Calculated properties

1. wurtzite GaAs: DFT-HSE06 electronic dielectric constant 10.4, refractive index 3.23, linear birefringence 0.059, normal-incidence reflectance below the band gap 0.278, electronic polarizability volume 8.24 Å³ per formula unit; vs experimental value: GaAs (F-43m): electronic permittivity = 10.6 (linear fit below 600 K, extrapolated to 0 K), refractive index = 3.37 (near infrared)
2. Mg3Si9B36C (R3m): DFT-r2SCAN electronic dielectric constant 9.01, ionic dielectric constant ε_ion 11.3, refractive index 3.00, linear birefringence 0.083, normal-incidence reflectance below the band gap 0.250, electronic polarizability volume 83.5 Å³ per formula unit
3. BiScS3 (P21/m): r²SCAN and r²SCAN+rVV10 electronic dielectric constant 8.04, ionic dielectric constant ε_ion 20.4, refractive index 2.84, linear birefringence 0.489, normal-incidence reflectance below the band gap 0.229, electronic polarizability volume 21.0 Å³ per formula unit
4. In2SiTe6 (C2/c): DFT-HSE06 electronic dielectric constant 9.41, refractive index 3.07, linear birefringence 0.787, normal-incidence reflectance below the band gap 0.258, electronic polarizability volume 59.3 Å³ per formula unit
5. Zr7O11N2 (P1): DFT-r2SCAN electronic dielectric constant 5.54, ionic dielectric constant ε_ion 25.6, refractive index 2.35, linear birefringence 0.023, normal-incidence reflectance below the band gap 0.163, electronic polarizability volume 33.8 Å³ per formula unit
6. strontium calcium selenide (Sr5CaSe6) (C2/m): DFT-HSE06 electronic dielectric constant 4.69, refractive index 2.17, linear birefringence 0.005, normal-incidence reflectance below the band gap 0.136, electronic polarizability volume 46.8 Å³ per formula unit
7. Pd3As2S8 (P-3m1): r²SCAN and r²SCAN+rVV10 electronic dielectric constant 7.18, ionic dielectric constant ε_ion 1.08, refractive index 2.68, linear birefringence 0.151, normal-incidence reflectance below the band gap 0.208, electronic polarizability volume 49.3 Å³ per formula unit
8. calcium lanthanum iron oxide (CaLa2FeO6) (C2/m): r²SCAN+U and HSE06 electronic dielectric constant 4.91, ionic dielectric constant ε_ion 41.0, refractive index 2.21, linear birefringence 0.173, normal-incidence reflectance below the band gap 0.143, electronic polarizability volume 18.1 Å³ per formula unit
9. Ba3ZrSn2O9 (P-3m1): DFT-r2SCAN electronic dielectric constant 4.28, ionic dielectric constant ε_ion 17.7, refractive index 2.07, linear birefringence 0.002, normal-incidence reflectance below the band gap 0.121, electronic polarizability volume 26.8 Å³ per formula unit
10. yttrium fluoride (YF3) (P63/m): DFT-r2SCAN electronic dielectric constant 2.37, ionic dielectric constant ε_ion 4.88, refractive index 1.54, linear birefringence 0.051, normal-incidence reflectance below the band gap 0.045, electronic polarizability volume 4.00 Å³ per formula unit; vs experimental value: YF3 (Pnma): electronic permittivity = 2.289 (along a, 295 K, polarized infrared reflectance), refractive index = 1.46 (at 2500 nm)
11. Wadsley–Roth Nb9VO25: DFT-HSE06 electronic dielectric constant 4.86, refractive index 2.20, linear birefringence 0.039, normal-incidence reflectance below the band gap 0.141, electronic polarizability volume 63.9 Å³ per formula unit
12. Sr2Te2S5 (P-1): r²SCAN and r²SCAN+rVV10 (remark: has imaginary modes) electronic dielectric constant 7.73, refractive index 2.78, linear birefringence 1.148, normal-incidence reflectance below the band gap 0.222, electronic polarizability volume 40.7 Å³ per formula unit, max. polar LO freq. 352 cm⁻¹